## ordered Cd₀.₅Hg₀.₅Se (P-4m2)
MS2 results
average volume per atom: 29.0 Å³/atom

## Li2NiF4 (Imma)
r2SCAN+U results
E_form: -2.80 eV per atom

## Si5Ge3 (P-43m), -0.75% uniaxial strain along [110]
GW (G₀W₀@PBEsol) results
theoretical minimum vertical band gap: 0.802 eV

## LaOsSi (P4/nmm)
r2SCAN meta-GGA results
E_form: -0.71 eV per atom

## AlB2-type TaB₂ (P6/mmm)
r2SCAN meta-GGA results
average volume per atom: 9.1 Å³/atom
observed: volume 8.98 Å³/atom (diffraction)

## RbMgHBr2 (Pmmm)
DFT (PBEsol) results
static εr: 8.8

## Cd₂SCl₂ (I-4m2)
HSE06 hybrid DFT results
theoretical band gap: 3.27 eV

## SrNiRh2O6 (P-31m), temperature: 300
Boltzmann equation in PET-OMat (on a structure that the potential relaxed and DFT didn't) results
average κL at 300 K (MLIP, BTE): 3.20 W m⁻¹ K⁻¹
phonon thermal conductivity in the direction of highest conductivity at 300 K from Boltzmann transport calculations with an ML potential: 3.80 W m⁻¹ K⁻¹
smallest principal value of the MLIP-based BTE lattice thermal conductivity tensor at 300 K: 2.10 W m⁻¹ K⁻¹
highest-to-lowest directional ratio of lattice thermal conductivity κl at 300 K obtained by solving the BTE with a machine learning potential (MLP): 1.77
MLIP-BTE average κ_lat at 300 K with no isotope scattering: 3.20 W m⁻¹ K⁻¹
mode-averaged relative phonon linewidth ⟨Γ/ω⟩ (MLFF + BTE, 300 K): 2.1 %

## W₂ReOs₄BeB₂ (P4/mbm)
r2SCAN meta-GGA results
E_form: -0.19 eV per atom

## CeThN₃H (P3m1)
r2SCAN+rVV10 results
total magnetic moment per atom: 0.00 Bohr magnetons per atom

## B₄SbP₃ (P-43m)
DFT (PBEsol) results
aggregate compressional wave velocity VP: 8.864 km s⁻¹
transverse wave speed cT in a polycrystalline solid: 5.663 km s⁻¹
elastic-constant Debye temperature TD: 788.4 K

## ordered Na₀.₅Li₀.₅ScO₂ (R-3m)
HSE06 hybrid DFT results
theoretical band gap: 5.78 eV

## NaN3 (R-3m), started as R-3m
vdW-DF-C09 results
effective mass of electrons: 1.55 mₑ

## beta-SrCN2 (R-3m)
HSE06 hybrid DFT results
theoretical Eg^dir: 5.42 eV

## layered perovskite NaLaTiO₄
r2SCAN meta-GGA results
total magnetic moment per atom: 0.00 Bohr magnetons per atom

## Sc₂YInO₆ (R3)
DFT-LDA results
remark: doubtful
harmonic mean of the directional hole effective masses: 2.616 mₑ

## NaAu4Sb2 (R-3m)
DFT (PBE) results
electronic density of states near the Fermi level (within about 0.2 eV): 0.270 states/eV per atom

## LaEu₂Pt₇B₂ (R-3m)
r2SCAN meta-GGA results
mass per unit volume: 14.73 g/cm^3
ΔE vs. competing phases: 23 meV atom⁻¹
cohesive energy Ec: 5.98 eV per atom
D(EF): 0.39 per eV per atom

## IrCuAl₂ (P-6m2), in the unit cell of AgCuAl₂
DFT (PBEsol) results
theoretical band gap: 0.00 eV

## Li₂RhIr (P-6m2)
r2SCAN meta-GGA results
average volume per atom: 13.2 Å³/atom

## USn3 (Pm-3m)
r2SCAN meta-GGA results
mass per unit volume: 9.67 g/cm^3
ΔE vs. competing phases: -12 meV atom⁻¹
cohesive energy Ec: 4.06 eV per atom
D(EF): 0.75 per eV per atom
observed: density 10 g/cm³ (X-ray diffraction)

## Ca₂P₂Se₆ (R-3)
r2SCAN+rVV10 results
average volume per atom: 26.8 Å³/atom
observed: Ca2P2Se6 (P21/c): volume 24.90 Å³/atom (diffraction)

## La2NiH6 (P3m1)
r2SCAN meta-GGA results
E_form: -0.57 eV per atom

## Sc3AlN4 (I4/mmm)
DFT (PBEsol) results
B0: 219 GPa

## akimotoite (MgSiO3) (R-3), at 12 GPa
DFT (PBE) results
average volume per atom: 8.6 Å³/atom
observed: MgSiO3 (R-3) at ambient pressure: volume 8.75 Å³/atom (diffraction)

## AuCN (P6mm)
GW (G₀W₀@r2SCAN) results
theoretical band gap: 2.52 eV

## Sm₄N₂S₃ (C2/m)
r2SCAN meta-GGA results
remark: 4f levels left out
theoretical band gap: 1.58 eV

## Rb₂CaVF₆ (Fm-3m)
r2SCAN+U results
mass per unit volume: 3.90 g/cm^3
ΔE vs. competing phases: -6 meV atom⁻¹

## B₂AlP₂Sb (I-4m2)
DFT (PBEsol) results
lowest optical phonon frequency at Γ (imaginary shown as negative): 127.3 cm^-1

## Ba₂CuSe₃ (P-6)
DFT (PBE) results
total magnetic moment per atom: 0.15 Bohr magnetons per atom

## K₂(OH)Br (P2₁/m)
r2SCAN+rVV10 results
mass per unit volume: 2.62 g/cm^3
ΔE vs. competing phases: 5 meV atom⁻¹
cohesive energy Ec: 3.38 eV per atom

## Zn₂PI (P-4m2)
the Wannier-Mott model (on r2SCAN's masses and permittivity) results
Wannier exciton Bohr radius aX: 31.2 Å
Eb (Wannier-Mott): 0.034 eV